Simulation summary

Crystal, Space group, Case, Theory, Remark, Result, measured
ordered ScSb0.8As0.2, I4/mmm, -, r²SCAN, -, n(As 4s) per atom summed over filled states 1.6; centre of gravity of the occupied As 4s states with respect to the Fermi energy -10.74 eV; n(As 4p) per atom summed over filled states 4.1; centre of gravity of the occupied As 4p states with respect to the Fermi energy -2.63 eV, -
Ba2Cu2STe2, C2/m, -, GGA-PBEsol, doubtful, "orientationally averaged electronic relative permittivity εr,∞ 9.439; orientationally averaged refractive index in the long-wavelength limit 3.072", -
CuSe2 (101) (Pnnm) on PbTiO3 (100) (Pm-3m), -, -, r²SCAN+rVV10, -, shortest interatomic distance across the interface 2.77 angstrom; interface dipole (ID) -0.163 eV, -
Fe2Pt3Ni(110) surface, P4/mmm, 3.8 Å film, EAM (force field), -, surface energy per unit area 2.69 J/m², -
Mg4AgGa, C2/m, -, r²SCAN, -, nearest-neighbour Mg–Ag distance 2.85 angstrom; nearest-neighbour Mg–Ga distance 2.86 angstrom, -
SrLuCuS3, Cmcm, "Cu-on-Lu antisite defect (Cu_{Lu}), in the growth that favours it most", r²SCAN with HSE06 band edges, further charges may be stable, "defect formation energy ΔHD,q (q = -1, EF = EV) 2.17 eV; defect formation energy ΔHD,q (q = -2, EF = EV) 3.16 eV", -
Zr3Fe2Co, P4/mmm, -, r²SCAN, -, atomic volume 16.4 Å^3/atom, -
FeCo2PtN, P4/mmm, -, GGA-PBEsol, -, elastic modulus C13 156.7 GPa; elastic modulus C33 432.9 GPa; elastic modulus C44 102.9 GPa; max. atomic spin moment ms 2.577 Bohr magnetons; magnetocrystalline anisotropy per atom (positive favours an easy axis over an easy plane) -0.055 meV atom⁻¹; magnetocrystalline anisotropy energy density (positive for an easy axis) -0.825 MJ/m³, -
As2TeSe2, R3m, CB electrons, HSE06 + spin-orbit coupling, -, thermoelectric power (TEP) at 300 K with doping of 1e+18 per cubic centimetre -323 μV K⁻¹; thermoelectric power (TEP) at 300 K with doping of 1e+19 per cubic centimetre -167 μV K⁻¹; thermoelectric power (TEP) at 300 K with doping of 1e+20 per cubic centimetre -90 μV K⁻¹; thermoelectric power (TEP) at 300 K with doping of 1e+21 per cubic centimetre -52 μV K⁻¹, -
Y2Hf3CN4, R-3m, -, r²SCAN, -, atomic volume 12.8 Å^3/atom, -
Au4Ag4Pb, I4/mmm, -, r²SCAN, -, crystal density 14.16 g cm⁻³; average nearest-neighbour interatomic distance 2.875 angstrom; a-axis length 9.025 angstrom; unit-cell edge length c 4.108 angstrom; ⟨d⟩ from the Pb site to its 12 NNs 3.039 angstrom, -
Ti2FeIr2PdZn2, P-4m2, -, r²SCAN, without LO-TO splitting, highest-frequency Γ mode without LO–TO splitting 320 cm-1, -
LiGe2P3, Imm2, -, PET-OMAD-S (machine-learned potential), -, softest optical mode frequency at q = 0 (negative if unstable) 95.83 cm-1, -
Ag2PbS3, Cmc2_1, -, PET-OMat-S (machine-learned potential), without LO-TO splitting, highest-frequency Γ mode without LO–TO splitting 274 cm-1, -
BaPb2BrF5, P4/nmm, -, r²SCAN, -, frequency-pressure slope of the highest phonon mode 6.9 cm-1/GPa; mode gamma of the highest-energy phonon 0.75; lowest Grüneisen parameter among modes from 50 cm-1 upward 0.18; B 41 GPa, -
MgNb4Ir5, P4/mmm, -, r²SCAN, -, ⟨q_Bader⟩(Mg) 1.60 e; ⟨q_Bader⟩(Nb) 1.29 e; ⟨q_Bader⟩(Ir) -1.35 e, -
YZr4O9, P1, -, r²SCAN, -, band gap pressure coefficient -10.3 meV/GPa; theoretical volumetric deformation potential of the energy gap 1.94 eV; theoretical logarithmic volume derivative of the minimum direct bandgap 2.97 eV; logarithmic volume derivative of the magnetic moment 0.13; bulk modulus under hydrostatic loading 188 GPa, -
ordered Ba0.5Sr0.5O2, Cmmm, +0.5% biaxial strain in the (100) plane, GGA-PBEsol, -, atomic volume 15.1 Å^3/atom, -
triclinic RbNbO3, -, CB electrons, r²SCAN + spin-orbit coupling, "The electrons are so heavy that they may hop rather than move in bands, which the calculation assumes", peak τ-scaled power factor σS²/τ at 300 K 4.2 ×10¹⁰ W/(m K² s); peak τ-scaled power factor σS²/τ at 600 K 7.2 ×10¹⁰ W/(m K² s); peak τ-scaled power factor σS²/τ at 900 K 8.4 ×10¹⁰ W/(m K² s), -
Li2CuO2, Immm, -, r²SCAN+U, -, maximum sphere-projected spin moment 0.66 Bohr magnetons, "ordered moment = 0.963 μB (orthorhombic Immm, single crystal, for Cu, 2 K, single-crystal neutron diffraction)"
Al3NPAs, Imm2, +0.5% uniaxial strain along [010], vdW-DF-C09, -, atomic volume 17.5 Å^3/atom, -
MnCo2, Fmmm, -, SCAN, -, total magnetic moment per atom 2.20 μB/atom, -
VFeRhPt, Pmmm, -0.5% uniaxial strain along [001], PET-OMat-S (machine-learned potential), -, atomic volume 13.5 Å^3/atom, -
HoAsO4, I4_1/amd, "As-site Si (Si_{As}), in the growth that favours it most", r²SCAN with HSE06 band edges, further charges may be stable, "defect formation energy ΔHD,q (q = 0, EF = EV) 1.27 eV; defect formation energy ΔHD,q (q = -1, EF = EV) 3.11 eV", -
Ag2CuAsSe4, I-4, (121) surface, r²SCAN+rVV10, -, surface energy per unit area 0.47 J/m², -
AgIn3P2Se2, P-4m2, "N on Se's site, in the growth that favours it most", r²SCAN+rVV10 with HSE06 band edges, -, ΔHf (EF = E_VBM + Eg/2) 3.08 eV, -
Dy3ReO7, C222_1, -, r²SCAN, -, 1D u_rms(Dy) at 298 K 0.067 angstrom; 1D u_rms(Re) at 298 K 0.054 angstrom; 1D u_rms(O) at 298 K 0.087 angstrom, -
Ca4Pt3Ag, Pmm2, -, r²SCAN, -, nearest-neighbour Pt–Ag distance 2.74 angstrom; nearest-neighbour Pt–Pt distance 2.79 angstrom; nearest-neighbour Ca–Pt distance 2.91 angstrom, -
Tm(NO3)3, P2_1/c, -, r²SCAN+rVV10 shifted to the HSE06 gap, -, long-wavelength refractive index 1.70; optical permittivity ε_opt 2.90; refractive index n (λ = 589 nm) 1.73; birefringence in the long-wavelength limit 0.126; Δn(589 nm) 0.135; V-number 39, -
K4B10O15(OH)4, C2/c, "Be on B's site, site 8f at 0.04 0.34 0.83", r²SCAN with HSE06 band edges, further charges may be stable, unpaired-electron count n_unp at a net charge of 0 1; unpaired-electron count n_unp at a net charge of -1 0.00, -
amorphous Ti80Si15Ba5 oxide, -, -, r²SCAN with HSE06's shift, a learned potential made the glass, theoretical Tauc-plot optical bandgap 4.030 eV; n(633 nm) 2.246, -
Cu2O2F, I4/mmm, -, r²SCAN, -, atomic volume 13.6 Å^3/atom, -